Calculated properties

fergusonite lanthanum niobate (C2/c)
functional: r2SCANh
calculated band gap: 5.19 eV
observed: band gap 4.35 eV (monoclinic fergusonite, powder, UV-vis diffuse reflectance)

ZrNb<sub>2</sub>N (P4/nmm)
functional: hybrid DFT (HSE06)
calculated band gap: 0.00 eV

ordered Sn<sub>0.1</sub>Ge<sub>0.9</sub> (I-4m2)
functional: r2SCAN+rVV10
calculated band gap: 0.07 eV
observed: Sn0.1Ge0.9 (alloy, Fd-3m): smallest direct gap 0.53 eV (film, 59 nm, 82 K, photovoltage spectroscopy)

Gd(NO<sub>3</sub>)(OH)<sub>2</sub> (P2<sub>1</sub>)
functional: DFT (r2SCAN)
calculated band gap: 4.12 eV

Na3Zn2PtO6 (C2/m)
functional: hybrid DFT (HSE06)
calculated band gap: 0.00 eV

C<sub>4</sub>H<sub>5</sub>F<sub>3</sub>O<sub>3</sub> (P-1), P = 1.5 GPa
functional: DFT-LDA
calculated band gap: 4.76 eV

ThFe<sub>2</sub>As<sub>2</sub> (I4/mmm)
functional: DFT (r2SCAN)
calculated band gap: 0.00 eV

BiN<sub>2</sub>F<sub>5</sub> (Immm), under biaxial strain of +3% in the (100) plane
functional: GW (G0W0 from r2SCAN)
calculated band gap: 6.75 eV

Sc<sub>2</sub>CuIn<sub>3</sub> (P3m1)
functional: DFT-LDA
calculated band gap: 0.00 eV

AgInSTe (R3m)
functional: DFT-LDA
calculated band gap: 0.00 eV

Hf<sub>4</sub>Mn<sub>3</sub>Cu (Pmmm)
functional: DFT (r2SCAN)
calculated band gap: 0.00 eV

Cs<sub>5</sub>AgCl<sub>4</sub> (I4/mmm)
functional: evGW0@r2SCAN
calculated band gap: 3.62 eV